1. cubic Al1 Ga1 Lu6 N2 [Fm-3m, #225]: DFT-r2SCAN (remark: without LO-TO splitting) highest zone-center phonon 473 cm-1
2. monoclinic Ba1 Ca3 Cd1 Te5 [Cm, #8]: PET-OMAD-S+D3(BJ) (machine-learned potential) (remark: without LO-TO splitting) highest zone-center phonon 211 cm-1
3. orthorhombic K2 Li2 Se4 Ti1 [C222, #21], lattice parameters set to K2Li2TiTe4 values: DFT-PBEsol (remark: without LO-TO splitting) highest zone-center phonon 376 cm-1
4. trigonal C1 Hf4 N3 [P-3m1, #164]: DFT-PBEsol (remark: without LO-TO splitting) highest zone-center phonon 703 cm-1
5. hexagonal MoTe2, -3% (0001) biaxial strain: rev-vdW-DF2 (remark: without LO-TO splitting) highest zone-center phonon 288 cm-1 [measured: unstrained MoTe2 (P63/mmc): highest zone-centre phonon 290 cm⁻¹ (micro-Raman)]
6. trigonal B1 In2 Sb3 [P3m1, #156]: PET-MAD-S 1.6+D3(BJ) (machine-learned potential) (remark: without LO-TO splitting) highest zone-center phonon 541 cm-1
7. rhombohedral Ba2 Cu1 F1 O2 [R-3m, #166], +2% (0001) biaxial strain: DFT-PBEsol (remark: without LO-TO splitting) highest zone-center phonon 639 cm-1
8. triclinic Ag2 Ba1 Se3 Sn1 Te1 [P1, #1]: SevenNet-0 (machine-learned potential) (remark: without LO-TO splitting) highest zone-center phonon 191 cm-1
9. Ba4La2Cu6O13 [Fmmm]: DFT-r2SCAN (remark: without LO-TO splitting) highest zone-center phonon 631 cm-1
10. cubic Al20 Cr2 La1 [Fd-3m, #227]: DFT-r2SCAN (remark: without LO-TO splitting) highest zone-center phonon 413 cm-1
11. orthorhombic Au1 Ga5 Ti6 [Immm, #71]: PET-MAD-S 1.6 (machine-learned potential) (remark: without LO-TO splitting) highest zone-center phonon 281 cm-1
12. trigonal Al1 As2 In5 Sb4 [P3m1, #156]: DFT-r2SCAN (remark: without LO-TO splitting) highest zone-center phonon 314 cm-1
13. MoRu7 [P-6m2]: PET-MAD-S 1.6 (machine-learned potential) (remark: without LO-TO splitting) highest zone-center phonon 234 cm-1
14. hexagonal Ca2 I1 N1 [P63/mmc, #194], +3% (10-10) biaxial strain: r2SCAN+D3(BJ)-ATM (remark: without LO-TO splitting) highest zone-center phonon 466 cm-1
15. hexagonal S1 Se1 Ti1 [P63mc, #186]: r2SCAN+D3(BJ) (remark: without LO-TO splitting) highest zone-center phonon 372 cm-1
16. cubic Co1 Ir1 Mn1 Sn1 [F-43m, #216]: DFT-PBEsol (remark: without LO-TO splitting) highest zone-center phonon 217 cm-1
17. cubic Ag1 Ru1 V1 Zn1 [F-43m, #216]: DFT-PBEsol (remark: without LO-TO splitting) highest zone-center phonon 213 cm-1
18. rhombohedral Pb4 S2 Te3 Zn1 [R3m, #160]: DFT-PBEsol (remark: without LO-TO splitting) highest zone-center phonon 215 cm-1
19. NbNiIrPt [Pmmm]: DFT-PBEsol (remark: without LO-TO splitting) highest zone-center phonon 197 cm-1
20. monoclinic Cu1 Ni2 Zn1 [C2/m, #12], lattice parameters set to Ir2CuZn values: DFT-r2SCAN (remark: without LO-TO splitting) highest zone-center phonon 191 cm-1
21. C12H8MnN2O4 [C2/c]: r2SCAN+rVV10 (remark: without LO-TO splitting) highest zone-center phonon 3251 cm-1
22. tetragonal O4 Sr2 Tc1 [I4/mmm, #139]: DFT-r2SCAN (remark: without LO-TO splitting) highest zone-center phonon 633 cm-1
23. tetragonal Mo5 Ta1 V4 [P4/mmm, #123]: PET-MAD-S 1.6 (machine-learned potential) (remark: without LO-TO splitting) highest zone-center phonon 266 cm-1
24. powellite (CaMoO4): RPBE (remark: without LO-TO splitting) highest zone-center phonon 855 cm-1 [measured: highest zone-centre phonon 880 cm⁻¹ (scheelite, powder, Raman)]
25. orthorhombic As4 Pd1 Sr3 [Immm, #71], +2.4% (001) biaxial strain: DFT-PBEsol (remark: without LO-TO splitting) highest zone-center phonon 229 cm-1
26. GeGa2O4 [Ama2]: DFT-r2SCAN (remark: without LO-TO splitting) highest zone-center phonon 874 cm-1
27. orthorhombic ordered MgTe0.75S0.25 [Pmm2, #25]: r2SCAN+rVV10 (remark: without LO-TO splitting) highest zone-center phonon 325 cm-1
28. monoclinic Ag1 F5 Sn1 [C2/c, #15]: DFT-r2SCAN (remark: has imaginary modes; without LO-TO splitting) highest zone-center phonon 607 cm-1
29. tetragonal Co4 Cu1 Sn5 [P4/mmm, #123]: DFT-PBEsol (remark: without LO-TO splitting) highest zone-center phonon 184 cm-1
30. orthorhombic Cu1 F5 Fr1 [Immm, #71]: DFT-r2SCAN (remark: without LO-TO splitting) highest zone-center phonon 658 cm-1
31. cubic Ca6 Se8 Zr1 [Fm-3m, #225], under 1 GPa: DFT-r2SCAN (remark: without LO-TO splitting) highest zone-center phonon 269 cm-1
32. cubic Mn1 Ni3 S4 [P-43m, #215], -2.25% (110) biaxial strain: DFT-r2SCAN (remark: without LO-TO splitting) highest zone-center phonon 445 cm-1